Computed values

Ba2Zn4Al2SiGe (Amm2), -2.25% uniaxial strain along [001], other dimensions held / r²SCAN / lowest optical phonon frequency at Γ (imaginary shown as negative): 54.91 cm-1
Cu<sub>2</sub>GeSSe<sub>2</sub> (Cmc2<sub>1</sub>) / PET-OMat-S (machine-learned potential) / ΔH<sub>f</sub>: -0.25 eV/atom
Co<sub>3</sub>Cr (I4/mmm) / MEAM (force field) / lowest optical phonon frequency at Γ (imaginary shown as negative): 169.5 cm-1
CrHgO<sub>4</sub> (P2<sub>1</sub>/c) / r²SCAN / valence-band separation E<sub>v1</sub> − E<sub>v2</sub>: 0.00 eV
Sr<sub>3</sub>CaBa<sub>2</sub>F<sub>6</sub> (C2/m) / GGA-PBEsol / calculated energy gap: 0.00 eV
Mn3PSe8 (R-3m) / r²SCAN+rVV10 (remark: without LO-TO splitting) / highest Γ-point phonon frequency: 337 cm-1
GaInF<sub>4</sub> (C2/c) / r²SCAN / elastic tensor component C<sub>46</sub>: -3.4 GPa
Ba3Ta2O3S4 (P63) / CHGNet 0.3.0 (machine-learned potential) / K<sub>0</sub>: 35 GPa
glassy Si<sub>0.89</sub>B<sub>0.11</sub>O<sub>x</sub>N<sub>y</sub> (N/(N+O) = 0.62) / r²SCAN+rVV10 (remark: a learned potential made the glass) / mass density (ρ): 2.817 g/cm³ / Young's modulus: 188.298 GPa / average cation coordination number: 3.932 / average distance between bonded atoms: 1.685 Å / energy of formation ΔE<sub>f</sub>: -1.657 eV/atom
Pt<sub>4</sub>Na<sub>3</sub>Ge<sub>4</sub> (I-43m) / r²SCAN / ΔH<sub>f</sub>: -0.54 eV/atom
SnY<sub>5</sub>S<sub>5</sub> (C2/m) / r²SCAN+rVV10 / electric field gradient V<sub>zz</sub> at Sn: 1.92 ×10²¹ V/m² / EFG asymmetry (Sn): 0.84
EuNaAsS<sub>4</sub> (Ama2) / r²SCAN / K<sub>0</sub>: 32 GPa
AlAg<sub>2</sub>BS<sub>4</sub> (I-4), Ni<sub>Al</sub> defect / HSE / (0/-1) charge transition level above the VBM: 0.56 eV / (0/-1) charge transition level below the CBM: 2.67 eV / (-1/-2) charge transition level above the VBM: 2.59 eV / (-1/-2) charge transition level below the CBM: 0.64 eV
AgTaO3 (P4/mbm), electrons / HSE06 + SOC / maximum PF/τ at 300 K: 22 ×10¹⁰ W/(m K² s) / maximum PF/τ at 600 K: 56 ×10¹⁰ W/(m K² s) / maximum PF/τ at 900 K: 91 ×10¹⁰ W/(m K² s)
alpha-SnSe, Sn<sub>i</sub> defect / r²SCAN+rVV10 with HSE06 band edges (remark: further charges may be stable) / zero-phonon line for electron capture in charge state +1: 0.74 eV / FWHM at 300 K of the luminescence from electron capture by a centre of charge +1: 0.30 eV
SnGeSi<sub>4</sub> (P3m1), at 1 GPa / HSE / calculated lowest direct band-gap energy E<sub>dir</sub>: 0.939 eV
AlGaMgS<sub>4</sub> (Imma) / r²SCAN / elastic tensor component C<sub>11</sub>: 154 GPa / elastic tensor component C<sub>12</sub>: 34.6 GPa / elastic tensor component C<sub>13</sub>: 66.3 GPa / elastic tensor component C<sub>22</sub>: 166 GPa / elastic tensor component C<sub>23</sub>: 69.1 GPa / elastic tensor component C<sub>33</sub>: 130 GPa
half-Heusler PtDySb, Te<sub>Sb</sub> defect / DD-RSH-CAM (remark: further charges may be stable; 4f levels left out) / (+1/0) charge transition level above the VBM: 0.68 eV / (+1/0) charge transition level below the CBM: 0.00 eV
Sn<sub>2</sub>V (I4/mcm), 119Sn nuclear gamma resonance (NGR) spectrum / r²SCAN / Sn isomer shift relative to CaSnO<sub>3</sub> or SnO<sub>2</sub>: 2.17 mm/s / QS(Sn): 1.57 mm/s / electric field gradient V<sub>zz</sub> at Sn: -18.9 ×10²¹ V/m² / EFG asymmetry (Sn): 0.20
RuHfGe (Pnma) / SOGGA / electronic DOS in a window of about ±0.4 eV centered on the Fermi energy: 0.440 states/eV per atom
HfTiO4 (P-421m) / r²SCAN+U / ΔH<sub>f</sub>: -3.56 eV/atom; vs measured: HfTiO4 (orthorhombic alpha-PbO2 type, disordered, Pbcn): formation enthalpy -2034 kJ/mol (powder, 298 K, oxide-melt solution calorimetry with tabulated oxide enthalpies)
rock-salt NaH / r²SCAN0 / ΔH<sub>f</sub>: -0.30 eV/atom; vs measured: formation enthalpy -56.3 kJ/mol (rock-salt, 298 K)
rutile SnO2 (P42/mnm), interstitial Al / DD-RSH-CAM (remark: further charges may be stable) / (+3/+2) charge transition level below the CBM: 0.22 eV / (+2/+1) charge transition level below the CBM: 0.10 eV / (+1/0) charge transition level below the CBM: 0.03 eV
MoZn<sub>2</sub>O<sub>5</sub> (P2<sub>1</sub>2<sub>1</sub>2<sub>1</sub>) / r²SCAN / magnetic moment per atom: 0.00 Bohr magnetons per atom